[measured] HgCr2S4 (spinel, Fd-3m, 56 atoms per cell): unit cell volume = 1060 Å³
[measured] La(FeSb3)4 (Im-3, Z = 2, polycrystal, powder X-ray diffraction): unit cell volume = 766 Å³
[measured] Mn2P (Fe2P type, P-62m, Z = 3, P-rich limit): unit cell volume = 109 Å³
[measured] VPH11C2N2O3F3 (P212121, 92 atoms per cell, 293 K, diffraction): unit cell volume = 785 Å³
[measured] Rh2P (Fm-3m, 12 atoms per cell): unit cell volume = 168 Å³
[measured] La2MgGe2 (P4/mbm, Z = 2, powder X-ray diffraction): unit cell volume = 258 Å³
[measured] NaHoGeO4 (Pnma, Z = 4, polycrystal, 295 K, powder X-ray diffraction): unit cell volume = 388 Å³
[measured] Ti9Mn2Ru18B8 (P4/mbm, 74 atoms per cell, 298 K): unit cell volume = 914 Å³
[measured] Cs2FeH12S2O14 (P21/c, 62 atoms per cell, 293 K, diffraction): unit cell volume = 736 Å³
[measured] SiC (8H, P63mc, Z = 8, 300 K): unit cell volume = 165 Å³
[measured] AmSb (NaCl type, Fm-3m, 8 atoms per cell): unit cell volume = 243 Å³
[measured] HfCuSiAs (P4/nmm, Z = 2): unit cell volume = 127 Å³
[measured] AgH4C2S2N3 (P21/c, Z = 4, 100 K, diffraction): unit cell volume = 620 Å³
[measured] Mn3Fe2Ge3O12 (garnet, Ia-3d, 160 atoms per cell, X-ray diffraction): unit cell volume = 1770 Å³
[measured] H6C2SN2 (P-1, 44 atoms per cell, 100 K, diffraction): unit cell volume = 443 Å³
[measured] Ag3O (P-31m, 8 atoms per cell, diffraction): unit cell volume = 121 Å³
[measured] AuSn (NiAs (B8) type, P63/mmc, Z = 2, powder, X-ray diffraction): unit cell volume = 89 Å³
[measured] Ba3TmB3O9 (P63cm, 96 atoms per cell, diffraction): unit cell volume = 1340 Å³
[measured] SrSe (cF8, Fm-3m, Z = 4): unit cell volume = 242 Å³
[measured] MnAl2O4 (spinel, Fd-3m, 56 atoms per cell): unit cell volume = 564 Å³
[measured] NbC (Fm-3m, Z = 4): unit cell volume = 88 Å³
[measured] Ta(Fe0.75V0.25)2 (alloy, hexagonal C14 Laves phase, P63/mmc, 12 atoms per cell, powder X-ray diffraction): unit cell volume = 164 Å³
[measured] InI3O9 (P63, 26 atoms per cell, 293 K, diffraction): unit cell volume = 415 Å³
[measured] La2Co3 (Cmce, 20 atoms per cell): unit cell volume = 392 Å³
[measured] V3Ir (Cr3Si type, Pm-3n, 8 atoms per cell): unit cell volume = 110 Å³
[measured] K2SrNiN6O12 (Fm-3, 88 atoms per cell, diffraction): unit cell volume = 1160 Å³
[measured] C6H11ON (C2/c, Z = 8, diffraction): unit cell volume = 1330 Å³
[measured] SiO2 (Cm, Z = 24, 298 K, diffraction): unit cell volume = 1330 Å³
[measured] Ti3Ag (γ, ordered f.c. tetragonal (distorted Cu3Au type), P4/mmm, Z = 1, phase at about 30 at.% Ag, existence disputed, X-ray diffraction): unit cell volume = 69 Å³
[measured] Dy2InGe2 (P4/mbm, Z = 2, single crystal, 120 K, single-crystal X-ray diffraction): unit cell volume = 222 Å³
[measured] FeS2 (marcasite, Pnnm, Z = 2, single crystal, 160 K, Pnnm setting, single-crystal X-ray diffraction): unit cell volume = 82 Å³
[measured] C7H4Se (Pbca, Z = 8, 293 K, diffraction): unit cell volume = 1150 Å³